diamond (carbon), (N(C) + Si(C)) complex | r2SCAN | E_bind (energy cost of separating the pair) for N(C)⁺ + Si(C)⁰ -> (N(C)-Si(C))⁺ 1.24 eV | E_bind (energy cost of separating the pair) for N(C)⁰ + Si(C)⁰ -> (N(C)-Si(C))⁰ 1.29 eV | E_bind (energy cost of separating the pair) for N(C)⁻ + Si(C)⁰ -> (N(C)-Si(C))⁻ 1.63 eV
PtCa4 [Pm-3m], with the lattice vectors of Ca4Ni | PBEsol | lowest optical phonon frequency at Γ (imaginary shown as negative) 53.29 cm^-1
NbAmYb2O6 [Pc] | r2SCAN | DOS at the Fermi level (SOC included) 1.04 per eV per atom
Cr2NiO6 [P-1] | HSE06 | computed E_g (direct) 2.61 eV
Y3CeTl3Se8 [R-3m] | r2SCAN+rVV10 | n(Tl 6s) per atom summed over filled states 1.9 | occupied Tl 6s band center relative to the valence band maximum -4.61 eV | n(Tl 6p) per atom summed over filled states 0.9 | n(Ce 5d) per atom summed over filled states 2.1 | n(Ce 4f) per atom summed over filled states 1.0 | occupied Ce 4f band center relative to the valence band maximum -1.34 eV
cubic lead titanate [Pm-3m] | r2SCAN shifted to the HSE06 gap | α_dir(589 nm) 0.00 per μm | maximum theoretical PV efficiency for a 0.5-micrometer-thick absorber (direct absorption only) 2.0 %
Ga3Os [P4_2/mnm] | r2SCAN | formation energy -0.3 eV atom⁻¹ [experiment: formation enthalpy = -110 kJ/mol (298 K, direct synthesis calorimetry)]
Al2CaBa2P4 [C2/m], V(Al), at the chemical potential limit most favorable to the defect | r2SCAN+rVV10 with HSE06 band edges | formation energy in the +1 charge state with the Fermi level at the valence band maximum 1.46 eV | formation energy in the 0 charge state with the Fermi level at the valence band maximum 1.85 eV | formation energy in the -1 charge state with the Fermi level at the valence band maximum 1.96 eV | formation energy in the -2 charge state with the Fermi level at the valence band maximum 3.11 eV | formation energy in the -3 charge state with the Fermi level at the valence band maximum 4.27 eV
P63/mmc Zn(0001) on Fm-3m SrO(100) | r2SCAN+rVV10 with HSE06 band edges (remark: this method failed a lab check: a barrier's change between two metals on one substrate) | Schottky barrier height for electrons 2.20 eV | Schottky barrier height for holes 2.57 eV
AlAuHoLi [F-43m] | r2SCAN | electron DOS mass m_de 1.9 mₑ | conduction-band effective DOS at room temperature 6.7e+19 per cm³ | ΔE to next CB 2.07 eV | hole effective mass 0.34 mₑ | hole DOS mass m_dh 1.9 mₑ | VB effective density of states at room temperature 6.4e+19 per cm³
TlBr4 [C2/m] | r2SCAN+rVV10 | hole mass 5° off [101] 1.3 mₑ | hole mass 12° off [10−1] 6.7 mₑ | hole effective mass along [010] 20 mₑ
VGe2/ZnTe(001) stack | r2SCAN with HSE06 band edges (remark: this method failed its lab check) | Schottky barrier height for electrons 1.20 eV | Schottky barrier height for holes 0.76 eV
RhRb3O3 [Cmcm] | r2SCAN | Rh–O nearest-neighbor distance 1.84 Å | Rb–O nearest-neighbor distance 2.80 Å
Bi2S6O21 [P-1], p-type carriers | HSE06 + SOC (remark: The holes are so heavy that they may hop rather than move in bands, which the calculation assumes) | Seebeck coefficient at 600 K and a carrier concentration of 1e+18 cm⁻³ 765 μV K⁻¹ | Seebeck coefficient at 600 K and a carrier concentration of 1e+19 cm⁻³ 567 μV K⁻¹ | Seebeck coefficient at 600 K and a carrier concentration of 1e+20 cm⁻³ 369 μV K⁻¹ | Seebeck coefficient at 600 K and a carrier concentration of 1e+21 cm⁻³ 183 μV K⁻¹
In3PtSc4 [P4/mmm] | r2SCAN | average Bader volume of Sc 12.7 Å³ | average Bader volume of Pt 26.9 Å³ | average Bader volume of In 30.9 Å³
Np3Li2NaS6 [C2/m] | r2SCAN shifted to the HSE06 gap | n(0) 2.75 | high-frequency dielectric constant 7.58 | optical constant n at 589 nm 2.71 | birefringence Δn at long wavelengths 0.708 | Δn at 589 nm 0.474 | direct absorption edge (α = 1 μm⁻¹) 1.18 eV
PuPtPbO6 [P-31c] | r2SCAN | main component V_zz of the EFG tensor at Pb -12.2 ×10²¹ V/m² | Pb quadrupolar asymmetry parameter η_Q 0.00 | main component V_zz of the EFG tensor at Pu 16.7 ×10²¹ V/m² | Pu quadrupolar asymmetry parameter η_Q 0.00 | main component V_zz of the EFG tensor at O 10.2 ×10²¹ V/m² | O quadrupolar asymmetry parameter η_Q 0.75
SnAgPtRh [F-43m] | r2SCAN | 4d-projected local density of states at the Fermi level per eV per rhodium atom 1.21 | 5d-projected local density of states at the Fermi level per eV per platinum atom 0.48 | 4d-projected local density of states at the Fermi level per eV per silver atom 0.058 | 5s-projected local density of states at the Fermi level per eV per tin atom 0.049 | 5p-projected local density of states at the Fermi level per eV per tin atom 0.44
Fm-3m YSb(100) on I-42d SiO2(001) | r2SCAN+rVV10 with HSE06 band edges (remark: this method failed a lab check: a barrier's change between two metals on one substrate) | Schottky barrier height for electrons 3.08 eV | Schottky barrier height for holes 4.75 eV
LaZnSn [P63/mmc], holes | HSE06 + SOC | Seebeck coefficient at 600 K and a carrier concentration of 1e+18 cm⁻³ -30 μV K⁻¹ | Seebeck coefficient at 600 K and a carrier concentration of 1e+19 cm⁻³ -30 μV K⁻¹ | Seebeck coefficient at 600 K and a carrier concentration of 1e+20 cm⁻³ -30 μV K⁻¹ | Seebeck coefficient at 600 K and a carrier concentration of 1e+21 cm⁻³ 6 μV K⁻¹
AlZn2Ti5 [I4/mmm] | r2SCAN | saturation magnetic polarisation J_s 0.21 T | spin polarization P at the Fermi energy 1 %
hexagonal NbN(10-10) on orthorhombic Ca2SnO4(111) | r2SCAN+rVV10 | minimum interfacial distance 1.90 Å | interfacial dipole shift 2.65 eV
AlRu4Zr3 [R-3m], 99Ru Mössbauer spectroscopy | r2SCAN | average isomer shift relative to Ru metal -0.19 mm/s
ordered CdTe0.25Se0.5S0.25 [I-42m], V(Se), at the chemical potential limit most favorable to the defect | r2SCAN+rVV10 with HSE06 band edges (remark: further charges may be stable) | defect formation energy with E_F halfway between the VBM and CBM 1.29 eV
lithium cyanamide [I4/mmm] | r2SCAN shifted to the HSE06 gap | direct absorption edge (α = 1 μm⁻¹) 6.67 eV | computed absorption onset relative to the band gap 1.78 eV | direct absorption edge (α = 10 μm⁻¹) 6.74 eV | α_dir(589 nm) 0.00 per μm | maximum theoretical PV efficiency for a 0.5-micrometer-thick absorber (direct absorption only) 0.0 %
Rh3Fe2Ge [P-3m1], with the lattice vectors of Fe2Co3Ge | r2SCAN | magnetic moment 1.3 Bohr magnetons per atom
Cu2InS3 [Fdd2] | r2SCAN | Cu–S nearest-neighbor distance 2.27 Å | In–S nearest-neighbor distance 2.46 Å
NdOs2 [P63/mmc] | r2SCAN | electronic DOS at the Fermi energy 0.98 per eV per atom
C15b Ni5Zr | r2SCAN | formation energy -0.3 eV atom⁻¹ [experiment: formation enthalpy = -210 kJ/mol]
PtV2Mn3C2 [Cm] | LDA (remark: doubtful: it includes the strain energy of another functional's geometry) | formation energy -0.2 eV atom⁻¹
BaCsAs [Pnma] | r2SCAN+rVV10 shifted to the HSE06 gap | computed absorption onset relative to the band gap 0.34 eV | direct absorption edge (α = 10 μm⁻¹) 2.44 eV | α_dir(589 nm) 0.65 per μm | maximum theoretical PV efficiency for a 0.5-micrometer-thick absorber (direct absorption only) 19.0 %
ordered Zr4.5Ti0.5In [P4/mmm] | r2SCAN | bulk elastic modulus 99 GPa